| Formula | Symmetry | System | Method | Remark | Result | experimental value |
|---|---|---|---|---|---|---|
| Fe5Mn | Amm2 | - | PET-OMat-S (machine-learned potential) | - | lowest optical phonon at the zone centre (negative if imaginary) 151.2 cm⁻¹ | - |
| CoLaNi4 | Cmmm | - | DFT (r2SCAN) | - | energy of formation -0.17 eV per atom | CoLaNi4 (CaCu5 type, P6/mmm): formation enthalpy -147.3 kJ/mol (298 K) |
| O6Sn3Ta2 | P6_3/mcm | - | r²SCAN+rVV10 | - | least plasma energy over polarisations 2.23 eV; ratio of the second-greatest to the greatest of the three principal plasma energies 1; share of sunlight that a flat surface absorbs 36 %; transmittance of daylight through a film 10 nm thick 65 %; plasmonic quality −ε1/ε2 at 633 nm 2.17; reflectance at 633 nm 62 % | - |
| C8H12Cl2N2O2 | P-1 | - | hybrid DFT (HSE06) | - | theoretical least direct gap 5.11 eV; theoretical band gap with spin-orbit coupling 5.11 eV | - |
| anti-CdCl2-type caesium oxide | - | substitutional Ba impurity at the Cs site | r²SCAN+rVV10 with HSE06 band edges | further charges may be stable | zero phonon line (hole capture at charge 0) 2.06 eV; relaxation energy (hole capture at charge 0) 0.55 eV; mean phonon energy (hole capture at charge 0) 21 meV; emission peak if radiative (hole capture at charge 0) 1.51 eV; emission width at 300 K (hole capture at charge 0) 0.41 eV | - |
| FeRuTe4 | P2/m | - | DFT (r2SCAN) | - | lattice constant a 5.299 Å; lattice constant b 3.960 Å; lattice constant c 6.347 Å | - |
| Br3Pb3Sb | P2_1/m | - | r²SCAN+rVV10 | - | mean phonon frequency (Pb) 58 cm-1; mean phonon frequency (Sb) 107 cm-1; mean phonon frequency (Br) 81 cm-1 | - |
| CaCu2GeS2Te2 | Fmm2 | - | DFT (r2SCAN) | - | energy of formation -0.68 eV per atom | - |
| YAu2Sn | Fm-3m | - | DFT (r2SCAN) | - | volume 21.4 Å³ per atom | - |
| Ca2CoGa3 | P63/mmc | - | DFT (r2SCAN) | - | plasma frequency 2.71 eV; rms Fermi velocity 3.59 ×10⁵ m/s; resistivity times mean free path 26.4 ×10⁻¹⁶ Ω m²; lowest plasma frequency 2.39 eV; highest plasma frequency 2.86 eV; resistivity times mean free path along best axis 24.5 ×10⁻¹⁶ Ω m² | - |
| orthorhombic IrV | - | -0.5% [100] uniaxial strain | SG4 | - | volume 13.4 Å³ per atom | unstrained IrV (Cmmm): volume 13.67 Å³/atom (diffraction) |
| PdS3Si(100) surface | C2/m | S-terminated, with S and Pd beneath, from the bulk band edges | r²SCAN+rVV10 | - | surface electron affinity 4.78 eV | - |
| TlCoCl3 (thallium cobalt trichloride) | P6_3/mmc | - | r²SCAN+U | - | Curie Weiss temperature -44 K | - |
| RhGeTe3 | R-3 | F on Te's site | r²SCAN+rVV10 with HSE06 band edges | further charges may be stable | transition level above valence band (+1/-1) 0.31 eV; transition level below conduction band (+1/-1) 0.29 eV | - |
| BaPdAgBiSb | Pma2 | at 6 GPa | DFT (r2SCAN) | - | theoretical band gap 0.00 eV | - |
| interface between CuZn(110) and SrVO3(110) (cubic perovskite type) | - | - | r²SCAN+rVV10 | - | work of separation 0.80 J/m²; work of adhesion (at most twice the metal's surface energy) 0.80 J/m²; contact angle 120 degrees; spacing 2.04 Å | - |
| ordered Hg0.5Zn0.5S | R3m | - | DFT (r2SCAN) | - | mean electron mass 0.12 electron masses | - |
| Cmc21 Al4CO4(010) on P42/mnm MgF2(101) | - | - | r²SCAN+rVV10 | - | work of separation 1.48 J/m²; shortest distance across 1.72 Å; interface dipole 0.977 eV | - |
| crystalline TaN electrode on ZrO2, with 7 O/nm² at the interface | - | - | r²SCAN with HSE06 band edges | a learned potential made the glass; doubtful | hole barrier 2.852 eV | - |
| AlCrLa3S7 | P6_3 | - | DFT (r2SCAN) | - | field gradient Vzz (La) 11.4 ×10²¹ V/m²; field gradient's asymmetry (La) 0.76; quadrupole coupling size (La) 56.8 MHz; highest NQR line (La) 11.4 MHz; field gradient Vzz (Al) -0.50 ×10²¹ V/m²; field gradient's asymmetry (Al) 0.00 | - |
| GaAl5Sb5As | Cm | - | PET-OMAD-S (machine-learned potential) | - | lowest optical phonon at the zone centre (negative if imaginary) 49.17 cm⁻¹ | - |
| Cs3RbCu2As2 | Pm | - | hybrid DFT (HSE06) | - | theoretical band gap 1.53 eV | - |
| Li6O(PO4)Cl | F-43m | - | DFT (r2SCAN) | has imaginary modes | most imaginary phonon frequency -99 cm-1; highest phonon frequency 1097 cm-1; highest longitudinal phonon frequency at gamma 1094 cm-1 | - |
| AsInN2Zr4 | P-6m2 | - | DFT (r2SCAN) | - | unscreened plasma energy of free electrons 3.09 eV; least unscreened plasma energy over polarisations 2.72 eV; lowest plasmon 15.19 eV; sunlight absorbed by an opaque piece 44 %; daylight through a 10 nm film 24 %; width of hyperbolic range 0.00 eV | - |
| ordered Zn0.5Hg0.5O | C2/c | -3% (001) biaxial strain | DFT (PBEsol) | - | energy relative to the unstrained cell 8.409 meV/atom; mean in-plane stress, positive in tension -3.373 GPa | - |
| BeTe4Zn3(102) surface | I-42m | - | the study of adsorption in HSE06 (starting from r²SCAN+rVV10's structures) | - | adsorption energy of O by HSE06 0.91 eV; adsorption energy of S by HSE06 0.50 eV; adsorption energy of O less that of S by HSE06 0.41 eV | - |
| ZnSe (zinc(II) selenide) | - | vacant Se site complexed with a substitutional Cl impurity at the Se site | DFT (r2SCAN) | - | binding energy (positive if they attract) (Cl_Se(+1) + v_Se(+2) → Cl_Se–v_Se(+3)) -0.70 eV | - |
| F2O6P2Te | P-3 | - | HSE06+D3 | - | theoretical band gap 5.14 eV | - |
| Ag12Au7IrZn8(01-12) surface | R3m | - | DFT (r2SCAN) | - | surface energy 0.91 J/m² | - |
| AlEr2Ir2 | Immm | - | DFT (r2SCAN) | - | volume 19.6 Å³ per atom | - |
| Cr4MnTe8Zn | F-43m | - | r²SCAN+rVV10 | - | energy of formation -0.49 eV per atom | - |
| Ca4GaP | P4/mmm | - | PET-OMat-S (machine-learned potential) | - | bulk modulus 33 GPa | - |